Simulation summary

Al3 As4 In3 P2 (Cm), P = 1.5 GPa; PET-MAD-S 1.6 (machine-learned potential); atomic volume 24.1 Å3/atom
Mn1 Pd9 Ta2 (I4/mmm), I4/mmm-ordered, unlike-pair fraction 67%; r²SCAN (remark: not the ground state); atomic volume 15.1 Å3/atom
Li7 O6 Ta1 (R3), uniaxial strain ∥ [0001]: -2.4%; PBEsol; atomic volume 9.1 Å3/atom
zinc-blende InP (F-43m), -2% biaxial strain in the (110) plane; LDA+SOC; atomic volume 24.1 Å3/atom; vs lab value: unstrained InP (F-43m): volume 25.03 Å³/atom (diffraction)
C3 Pb1 Si3 Sn1 (Pm); LDA; atomic volume 15.1 Å3/atom
Si2 Zr1 (P6₂22); LDA; atomic volume 16.0 Å3/atom; vs lab value: Si2 Zr1 (Cmcm): volume 16.71 Å³/atom (diffraction)
ordered Si₀.₅Ge₀.₁₂₅Sn₀.₃₇₅ (P4̄3m); HSE06; atomic volume 25.6 Å3/atom
Cu2 Ta3 (I4/mmm), P = 4 GPa; PBEsol; atomic volume 15.0 Å3/atom
O3 Tc1 Tl1 (Pm3̄m); r²SCAN; atomic volume 12.3 Å3/atom
TlPuSn2Cl8 (P-1); r2SCAN+rVV10; atomic volume 30.4 Å3/atom
Ac1 Ni1 Zn1 (Pnma); r²SCAN; atomic volume 21.7 Å3/atom
Li2 Ni1 Si2 (P3̄m1); r²SCAN; atomic volume 14.3 Å3/atom
B2 Ga1 Ni3 (C2/m); r²SCAN; atomic volume 9.3 Å3/atom
Ca11 O24 Re4 (I4₁); r²SCAN; atomic volume 12.7 Å3/atom; vs lab value: volume 12.64 Å³/atom (diffraction)
B4 Ru1 U1 (Cmmm), uniaxial strain ∥ [001]: +3%; MACE-MPA-0 (machine-learned potential); atomic volume 10.2 Å3/atom
Ba2 S3 Se1 V1 (P2₁); r²SCAN; atomic volume 28.4 Å3/atom
Ga4 Ir1 La2 Pt3 (P4̄m2); r²SCAN; atomic volume 19.3 Å3/atom
CaNiRuGa2 (I-4m2); r²SCAN; atomic volume 17.5 Å3/atom
tetragonal PbTiO₃; PET-OMAD-S (machine-learned potential); atomic volume 12.6 Å3/atom; vs lab value: volume 12.63 Å³/atom (diffraction)
Pt1 S1 Se3 Zr1 (P3m1), biaxial ε_∥ = +0.75%, (0001) plane; rVV10; atomic volume 23.7 Å3/atom
ordered Ga₀.₅Al₀.₅P (R3m); r²SCAN; atomic volume 20.4 Å3/atom
Ca2Sn4Se5S (Cmmm); HSE06; atomic volume 26.6 Å3/atom
Co9 Nb2 V1 (P4/mmm); r²SCAN; atomic volume 11.6 Å3/atom
Co2 O5 Sr2 (P4/mmm); r2SCAN+U; atomic volume 12.5 Å3/atom; vs lab value: Co2 O5 Sr2 (Ima2): volume 13.36 Å³/atom (diffraction)